rhombohedral CMgN₂ in R3̄m
functional: hybrid DFT (HSE06)
lattice constant a: 3.270 Å
lattice constant c: 14.10 Å
density: 2.454 g/cm³
mean distance to the nearest neighbour: 1.466 Å
shortest distance from N to its first shell of neighbours: 1.221 Å
longest distance from N to its first shell of neighbours: 1.221 Å
experiment: a = 3.273, c = 14.128 Å (powder X-ray diffraction)

tetragonal GaIn₂ in I4/mcm
functional: DFT (r2SCAN)
quadrupole coupling size (Ga): 1.88 MHz
highest NQR line (Ga): 0.938 MHz

tetragonal BiCaFS₂ in P4/nmm
functional: QSGW
least direct gap by QSGW: 1.33 eV

tetragonal GaO in P4₂/m
functional: r2SCAN+rVV10
energy of formation: -1.74 eV/atom

rhombohedral BaSSrTe in R3m
functional: PET-MAD-S 1.6 (machine-learned potential)
remark: without LO-TO splitting
top optical phonon: 187 cm-1

orthorhombic ordered W₀.₂₅Mo₀.₇₅ in Immm, constrained to the TiMo₃ lattice
functional: hybrid DFT (HSE06)
remark: without LO-TO splitting
top optical phonon: 280 cm-1

La2GaNiO6 in R-3
functional: HISS
largest spin moment on one atom: 1.282 μB

tetragonal C₃Pa₂Y in I4₁/amd
functional: DFT (r2SCAN)
net moment: 0.00 μB/atom

SrSi7N10 in Pc, electrons
functional: HSE06+SOC
Seebeck coefficient at 600 K (doping 1e+18 per cm³): -488 μV/K
Seebeck coefficient at 600 K (doping 1e+19 per cm³): -292 μV/K
Seebeck coefficient at 600 K (doping 1e+20 per cm³): -121 μV/K
Seebeck coefficient at 600 K (doping 1e+21 per cm³): -49 μV/K

orthorhombic Ir₃Mg₂Y₃Zn in Amm2
functional: DFT (r2SCAN)
absorption of a small sphere in water (400 to 700 nm): 14 μm²/μm³
absorption of a small sphere in water (700 to 1350 nm): 4.1 μm²/μm³

trigonal ClCs₃F₂ in P3̄m1
functional: HISS
calculated band gap: 6.94 eV

monoclinic Ca₂CuF₈ in C2/m
functional: r2SCAN shifted to the HSE06 gap
calculated onset above band gap: 0.06 eV
onset of direct absorption at 10 per μm: 1.71 eV
direct absorption at 589 nm: 2.3 per μm
efficiency of an ideal solar cell 0.5 μm thick by direct absorption: 29.3 %

orthorhombic OV in Pmmn, gap: own, wavelength: 589, thickness: 500
functional: r2SCAN+U
calculated height of the onset of absorption above the band gap: 0.58 eV
calculated Kane energy of the transition across the least direct gap: 0.00 eV
refractive index at 589 nm: 2.56
birefringence at 589 nm: 0.148

monoclinic Ag₂CdGeSeTe₃ in Cm, +2% uniaxial deformation along [100], cell otherwise fixed
functional: SG4
lowest optical phonon at the zone centre (negative if imaginary): 26.33 cm⁻¹

monoclinic AgBiBr₅Na in C2/c
functional: r2SCAN+rVV10
mean Bader charge (Na): 0.88 e
mean Bader charge (Ag): 0.51 e
mean Bader charge (Bi): 1.51 e
mean Bader charge (Br): -0.58 e

Fe8Si in I4/mmm
functional: DFT (r2SCAN)
remark: not an altermagnet
spin polarisation of a current along its best direction: 0.00 %
largest altermagnetic splitting: 0.00 eV
mean altermagnetic splitting: 0.000 eV

C6H6N2O4S in P21
functional: r2SCAN+rVV10
volume: 10.1 Å³/atom
experiment: volume 10.79 Å³/atom (273 K, diffraction)

amorphous Si–P–O (23.3 at.% Si, 8.6 at.% P and 68.1 at.% O)
functional: DFT (r2SCAN)
remark: a learned potential made the glass
static dielectric constant: 4.228

tetragonal Pd₇Si₂Sn in I4/mmm
functional: DFT (r2SCAN)
elastic constant (C11): 238 GPa
elastic constant (C12): 168 GPa
elastic constant (C13): 120 GPa
elastic constant (C33): 260 GPa
elastic constant (C44): 48.9 GPa
elastic constant (C66): 103 GPa

Er2Mo2C3 in C2/m
functional: DFT (r2SCAN)
remark: 4f moments left out
net moment: 0.00 μB/atom

monoclinic Pb₃S₂Sn₂Te₃ in Cm, (010) face, 4.4 Å thick film
functional: DFT (r2SCAN)
surface ionization energy: 4.76 eV

triclinic C₁₆H₁₇N₃O₄ in P1̄, F substitutional on O (FO), chemical potentials from equilibrium with the compound's decomposition products, position 2i, (x, y, z) = (0.47, 0.39, 0.68)
functional: r2SCAN+rVV10 with HSE06 band edges
remark: further charges may be stable
formation energy with Fermi level in mid gap: 1.10 eV

cubic Lu₃MgO in Pm3̄m
functional: DFT (PBEsol)
lowest optical phonon at the zone centre (negative if imaginary): 98.35 cm⁻¹

monoclinic Cu₂HgIn₂S₅ in Cm
functional: r2SCAN+SOC
remark: The undoped crystal's own electrons and holes change the coefficient by 10 μV/K or more up to 10¹⁹ per cm³ at 300 K, up to 10²⁰ at 600 K and up to 10²⁰ at 900 K, and the second set's often at heavier doping and lower temperature too. Those values, of which some even have their sign reversed, hang on the gap, and on giving electrons and holes the same relaxation time. r2SCAN can close a real gap
undoped conductivity over relaxation time (best conducting, 300 K): 1.0 ×10¹⁸ per Ω m s
undoped conductivity over relaxation time (best conducting, 600 K): 2.3 ×10¹⁸ per Ω m s
undoped conductivity over relaxation time (best conducting, 900 K): 3.8 ×10¹⁸ per Ω m s
undoped conductivity over relaxation time (second, 300 K): 0.75 ×10¹⁸ per Ω m s
undoped conductivity over relaxation time (second, 600 K): 2.0 ×10¹⁸ per Ω m s
undoped conductivity over relaxation time (second, 900 K): 3.6 ×10¹⁸ per Ω m s

orthorhombic Al₂Au₆Cu in Fmmm
functional: DFT (r2SCAN)
field gradient Vzz (Cu): 0.81 ×10²¹ V/m²
field gradient's asymmetry (Cu): 0.69
quadrupole coupling size (Cu): 4.29 MHz
highest NQR line (Cu): 2.31 MHz
field gradient Vzz (Al): 0.42 ×10²¹ V/m²
field gradient's asymmetry (Al): 0.95

amorphous HfSiO₄, S substitutional on Hf (SHf)
functional: hybrid DFT (HSE06)
remark: this method missed its lab check; a learned potential made the glass; often inside a band
standard deviation over sites of the vertical level above valence band (charge +1 to +2): 0.14 eV

cubic CaH₆IrLi in F4̄3m
functional: DFT (r2SCAN)
cohesive energy with spin-orbit coupling: 3.32 eV/atom

orthorhombic Bi₃K₃Na₂Sn in Ibca
functional: r2SCAN+rVV10
calculated least direct gap: 0.30 eV
calculated band gap with spin-orbit coupling: 0.00 eV

orthorhombic EuMn₂O₅ in Pbam
functional: r2SCAN+U
net moment: 1.62 μB/atom

In3AlAs2Sb2 in P3m1
functional: GAM
volume: 32.8 Å³/atom

monoclinic Hf₂N₆Ti₃Zr in C2/m, pressure: 3 GPa
functional: PET-OMat-S (machine-learned potential)
lowest optical phonon at the zone centre (negative if imaginary): 88.35 cm⁻¹

monoclinic As₂PSbY₄ in P2/m
functional: r2SCAN+rVV10
field gradient Vzz (Sb): -1.08 ×10²¹ V/m²
field gradient's asymmetry (Sb): 0.85
quadrupole coupling size (Sb): 14.2 MHz
highest NQR line (Sb): 3.85 MHz
field gradient Vzz (P): 0.30 ×10²¹ V/m²
field gradient's asymmetry (P): 0.81